DFT results

According to r2SCAN+U and HSE06, angelellite (Fe4O3(AsO4)2) (space group P-1) has a static relative permittivity of 14.0.
According to r2SCAN with spin–orbit coupling, SiTeZr (space group P4/nmm) (remark: The undoped crystal's own electrons and holes change the coefficient by 10 μV/K or more up to 10²¹ per cm³ at 300 K, up to 10²¹ at 600 K and up to 10²¹ at 900 K, and the second set's often at heavier doping and lower temperature too. Those values, of which some even have their sign reversed, hang on the overlap, and on giving electrons and holes the same relaxation time. r2SCAN can close a real gap. HSE06 gives these bands no gap) has an undoped conductivity σ along lattice vector a divided by scattering time τ at room temperature of 320 ×10¹⁸ per Ω m s, an undoped conductivity σ along lattice vector a divided by scattering time τ at 600 K of 320 ×10¹⁸ per Ω m s, an undoped conductivity σ along lattice vector a divided by scattering time τ at 900 K of 310 ×10¹⁸ per Ω m s, an intrinsic σ/τ along c at room temperature of 34 ×10¹⁸ per Ω m s, an intrinsic σ/τ along c at 600 K of 35 ×10¹⁸ per Ω m s and an intrinsic σ/τ along c at 900 K of 36 ×10¹⁸ per Ω m s.
At the DFT (r2SCAN) level, Cu$_3$Ga$_4$La$_2$Zn (space group P$\bar{4}$m2) shows a stiffness matrix element C$_{11}$ of 166 GPa, a stiffness matrix element C$_{12}$ of 31.6 GPa, a stiffness matrix element C$_{13}$ of 73.4 GPa, a stiffness matrix element C$_{33}$ of 126 GPa, a stiffness matrix element C$_{44}$ of 56.9 GPa and a stiffness matrix element C$_{66}$ of 36.0 GPa.
According to DFT (PBEsol), forsterite (Mg$_2$O$_4$Si) (space group Pnma) has a bulk modulus K of 125 GPa. Measurements on it find a bulk modulus of 129 GPa (olivine, single crystal, Brillouin scattering).
At the SevenNet-l3i5 (machine-learned potential) level, Hg$_4$Mg$_2$SSe$_5$ (space group Cm) shows an atomic volume of 28.9 Å3/atom.
At the PET-MAD-S 1.6 (machine-learned potential) level, BaCaS2 (space group R-3m) (+1.6% biaxial strain in the (0001) plane) shows a frequency of the lowest Γ-point optical mode (negative values denote imaginary frequencies) of 105.5 1/cm.
At the DFT (r2SCAN) level, Al$_5$Hf$_6$Nb (space group Cmmm) shows an electric field gradient V$_{zz}$ at Nb of -8.90 ×10²¹ V/m², a niobium electric field gradient (EFG) asymmetry parameter of 0.76, a Nb NQCC (absolute value) of 68.8 MHz and a max. NQR freq. (Nb) of 10.9 MHz.
At the DFT (r2SCAN) level, the (110) GdNiSi$_2$ surface (space group Cmcm) shows a surface energy of 1.54 J m-2.
According to hybrid DFT (HSE06), AsP (space group P2/m) has a computed bandgap energy of 0.00 eV. Experimentally, AsP (alloy, Cmce) has a band gap of 0.23 eV (FTIR absorption).
According to DFT (r2SCAN), K$_2$O$_9$Si$_3$Sn (space group R3) has a K 3p orbital occupancy per atom of 6.0, an occupied K 3p band center relative to the valence band maximum of -11.06 eV, a Sn 5s orbital occupancy per atom of 0.6, an occupied Sn 5s band center relative to the valence band maximum of -6.59 eV, a Sn 5p orbital occupancy per atom of 0.9 and an occupied Sn 5p band center relative to the valence band maximum of -4.01 eV.
According to DFT (r2SCAN), Y2Cu2Ge3 (space group Cmcm) has an Y 4d contribution to N(E$_F$) in states per eV per Y atom of 0.37, a Cu 3d contribution to N(E$_F$) in states per eV per Cu atom of 0.065, a Ge 4s contribution to N(E$_F$) in states per eV per Ge atom of 0.016 and a Ge 4p contribution to N(E$_F$) in states per eV per Ge atom of 0.16.
According to DFT (r2SCAN), GdS$_3$Sc (space group Pnma) has a largest on-site spin moment (sphere-integrated) of 6.97 μB and a stabilization energy of the best altermagnetic state over the best competing magnetic state of -0.1 meV per magnetic atom.